Computed values

Tl2PaI2Cl4 (space group C2/m); r²SCAN+rVV10; vibrational entropy (50 K): 134.1 J/(mol K); vibrational entropy (100 K): 247.5 J/(mol K); vibrational entropy (200 K): 385.2 J/(mol K); vibrational entropy (298 K): 471.6 J/(mol K); vibrational entropy (600 K): 625.5 J/(mol K); vibrational entropy (1000 K): 739.8 J/(mol K)
SnSr2S4 (space group Ama2); r²SCAN+rVV10; vibrational entropy (50 K): 33.6 J/(mol K); vibrational entropy (100 K): 89.6 J/(mol K); vibrational entropy (200 K): 179.9 J/(mol K); vibrational entropy (298 K): 242.2 J/(mol K); vibrational entropy (600 K): 359.1 J/(mol K); vibrational entropy (1000 K): 447.3 J/(mol K)
InSiTe3 (space group P-31m); r²SCAN+rVV10; vibrational entropy (50 K): 38.5 J/(mol K); vibrational entropy (100 K): 91.0 J/(mol K); vibrational entropy (200 K): 161.0 J/(mol K); vibrational entropy (298 K): 207.0 J/(mol K); vibrational entropy (600 K): 291.0 J/(mol K); vibrational entropy (1000 K): 354.0 J/(mol K)
Sc2O2(SeO3) (space group P21/c); DFT (r2SCAN); vibrational entropy (50 K): 8.0 J/(mol K); vibrational entropy (100 K): 33.6 J/(mol K); vibrational entropy (200 K): 94.4 J/(mol K); vibrational entropy (298 K): 148.0 J/(mol K); vibrational entropy (600 K): 266.4 J/(mol K); vibrational entropy (1000 K): 363.2 J/(mol K)
L21 AlTiZr2; DFT (r2SCAN); vibrational entropy (50 K): 11.6 J/(mol K); vibrational entropy (100 K): 42.0 J/(mol K); vibrational entropy (200 K): 94.4 J/(mol K); vibrational entropy (298 K): 130.4 J/(mol K); vibrational entropy (600 K): 198.0 J/(mol K); vibrational entropy (1000 K): 248.4 J/(mol K)
AuF4 (space group Fdd2); DFT (r2SCAN); vibrational entropy (50 K): 19.5 J/(mol K); vibrational entropy (100 K): 50.0 J/(mol K); vibrational entropy (200 K): 101.0 J/(mol K); vibrational entropy (298 K): 140.0 J/(mol K); vibrational entropy (600 K): 219.0 J/(mol K); vibrational entropy (1000 K): 280.5 J/(mol K)
vanadium(III) oxyfluoride (VOF) (space group P21); r²SCAN+U; vibrational entropy (50 K): 1.5 J/(mol K); vibrational entropy (100 K): 9.3 J/(mol K); vibrational entropy (200 K): 31.8 J/(mol K); vibrational entropy (298 K): 52.5 J/(mol K); vibrational entropy (600 K): 97.8 J/(mol K); vibrational entropy (1000 K): 134.4 J/(mol K)
Cr4CoNiS8 (space group F-43m); DFT (r2SCAN); vibrational entropy (50 K): 17 J/(mol K); vibrational entropy (100 K): 77 J/(mol K); vibrational entropy (200 K): 221 J/(mol K); vibrational entropy (298 K): 336 J/(mol K); vibrational entropy (600 K): 564 J/(mol K); vibrational entropy (1000 K): 738 J/(mol K)
6H-cadmium diiodide (CdI2) (space group P3m1); r²SCAN+rVV10; vibrational entropy (50 K): 38.1 J/(mol K); vibrational entropy (100 K): 78.6 J/(mol K); vibrational entropy (200 K): 127.2 J/(mol K); vibrational entropy (298 K): 156.3 J/(mol K); vibrational entropy (600 K): 208.2 J/(mol K); vibrational entropy (1000 K): 246.3 J/(mol K); vs measured: CdI2 (hexagonal): standard entropy = 161.1 J/(mol K) (298 K)
RhMnTiSi (space group F-43m); DFT (r2SCAN); vibrational entropy (50 K): 2.4 J/(mol K); vibrational entropy (100 K): 16.8 J/(mol K); vibrational entropy (200 K): 56.8 J/(mol K); vibrational entropy (298 K): 89.6 J/(mol K); vibrational entropy (600 K): 154.4 J/(mol K); vibrational entropy (1000 K): 204.0 J/(mol K)
Mo2Hg2O7 (space group P-1); DFT (r2SCAN); vibrational entropy (50 K): 43 J/(mol K); vibrational entropy (100 K): 102 J/(mol K); vibrational entropy (200 K): 202 J/(mol K); vibrational entropy (298 K): 280 J/(mol K); vibrational entropy (600 K): 444 J/(mol K); vibrational entropy (1000 K): 578 J/(mol K)
AgCuIn2S4 (space group I-4); DFT (r2SCAN); vibrational entropy (50 K): 48.0 J/(mol K); vibrational entropy (100 K): 112.0 J/(mol K); vibrational entropy (200 K): 212.8 J/(mol K); vibrational entropy (298 K): 284.0 J/(mol K); vibrational entropy (600 K): 417.6 J/(mol K); vibrational entropy (1000 K): 517.6 J/(mol K)
CoCs2SiO4 (space group Cmc21); r²SCAN+U; vibrational entropy (50 K): 36.8 J/(mol K); vibrational entropy (100 K): 87.2 J/(mol K); vibrational entropy (200 K): 165.6 J/(mol K); vibrational entropy (298 K): 222.4 J/(mol K); vibrational entropy (600 K): 342.4 J/(mol K); vibrational entropy (1000 K): 439.2 J/(mol K)
InBa3Se4Br (space group I4/mcm); r²SCAN+rVV10; vibrational entropy (50 K): 82.8 J/(mol K); vibrational entropy (100 K): 190.8 J/(mol K); vibrational entropy (200 K): 329.4 J/(mol K); vibrational entropy (298 K): 414.9 J/(mol K); vibrational entropy (600 K): 569.7 J/(mol K); vibrational entropy (1000 K): 684.0 J/(mol K)
IrY2O6 (space group P21/c); DFT (r2SCAN); vibrational entropy (50 K): 14.4 J/(mol K); vibrational entropy (100 K): 48.6 J/(mol K); vibrational entropy (200 K): 121.5 J/(mol K); vibrational entropy (298 K): 183.6 J/(mol K); vibrational entropy (600 K): 319.5 J/(mol K); vibrational entropy (1000 K): 429.3 J/(mol K)
CdMgTe2 (space group Cm); r²SCAN+rVV10; vibrational entropy (50 K): 36.0 J/(mol K); vibrational entropy (100 K): 76.8 J/(mol K); vibrational entropy (200 K): 134.4 J/(mol K); vibrational entropy (298 K): 171.6 J/(mol K); vibrational entropy (600 K): 240.0 J/(mol K); vibrational entropy (1000 K): 290.4 J/(mol K)
CuAg3F8 (space group R-3m); DFT (r2SCAN); vibrational entropy (50 K): 32 J/(mol K); vibrational entropy (100 K): 103 J/(mol K); vibrational entropy (200 K): 236 J/(mol K); vibrational entropy (298 K): 336 J/(mol K); vibrational entropy (600 K): 532 J/(mol K); vibrational entropy (1000 K): 682 J/(mol K)
Mn2PS6 (space group P-31m); r²SCAN+rVV10; vibrational entropy (50 K): 9.9 J/(mol K); vibrational entropy (100 K): 42.3 J/(mol K); vibrational entropy (200 K): 127.8 J/(mol K); vibrational entropy (298 K): 199.8 J/(mol K); vibrational entropy (600 K): 344.7 J/(mol K); vibrational entropy (1000 K): 456.3 J/(mol K)
HfLiKF6 (space group P-31c); DFT (r2SCAN); vibrational entropy (50 K): 33.3 J/(mol K); vibrational entropy (100 K): 88.2 J/(mol K); vibrational entropy (200 K): 183.6 J/(mol K); vibrational entropy (298 K): 254.7 J/(mol K); vibrational entropy (600 K): 398.7 J/(mol K); vibrational entropy (1000 K): 510.3 J/(mol K)
AlZnON (space group Pca21); DFT (r2SCAN); vibrational entropy (50 K): 2.8 J/(mol K); vibrational entropy (100 K): 13.2 J/(mol K); vibrational entropy (200 K): 38.8 J/(mol K); vibrational entropy (298 K): 63.2 J/(mol K); vibrational entropy (600 K): 119.6 J/(mol K); vibrational entropy (1000 K): 167.6 J/(mol K)
magnesium dititanate (MgTi2O5) (space group Cmcm); DFT (r2SCAN); vibrational entropy (50 K): 8.8 J/(mol K); vibrational entropy (100 K): 32.0 J/(mol K); vibrational entropy (200 K): 89.6 J/(mol K); vibrational entropy (298 K): 140.8 J/(mol K); vibrational entropy (600 K): 256.8 J/(mol K); vibrational entropy (1000 K): 352.8 J/(mol K); vs measured: standard entropy = 129.4 J/(mol K) (polycrystal, 298 K, PPMS calorimetry 2-300 K)
beryllium diiodide (BeI2) (space group I41/acd); r²SCAN+rVV10; vibrational entropy (50 K): 25.2 J/(mol K); vibrational entropy (100 K): 52.8 J/(mol K); vibrational entropy (200 K): 89.7 J/(mol K); vibrational entropy (298 K): 115.2 J/(mol K); vibrational entropy (600 K): 164.4 J/(mol K); vibrational entropy (1000 K): 201.9 J/(mol K); vs measured: BeI2 (phase not stated): standard entropy = 120.5 J/(mol K) (298 K)
NH4Co(HCO2)Cl2 (space group C2/c); r²SCAN+U+rVV10; vibrational entropy (50 K): 20 J/(mol K); vibrational entropy (100 K): 65 J/(mol K); vibrational entropy (200 K): 148 J/(mol K); vibrational entropy (298 K): 209 J/(mol K); vibrational entropy (600 K): 338 J/(mol K); vibrational entropy (1000 K): 452 J/(mol K)
Li2SeO4·H2O (space group P21); DFT (r2SCAN); vibrational entropy (50 K): 15 J/(mol K); vibrational entropy (100 K): 47 J/(mol K); vibrational entropy (200 K): 111 J/(mol K); vibrational entropy (298 K): 167 J/(mol K); vibrational entropy (600 K): 296 J/(mol K); vibrational entropy (1000 K): 405 J/(mol K); vs measured: standard entropy = 181.76 J/(mol K) for Li2SeO4(H2O) (298.15 K, derived from Gibbs energy and enthalpy)